First-principles data

Crystal  Symmetry  Theory  S(298.15 K) [J/(mol K)]  lab value
cinnabar (HgS)  P3_221  PBEsol  86.40  standard entropy 82.4 J/(mol K) (298.15 K, evaluated compilation)
GaAlSb2  P-4m2  PET-OMAD-S (machine-learned potential)  144.40  -
PdAg  P-6m2  r²SCAN  78.16  -
L11 PtPd  -  r²SCAN  78.76  -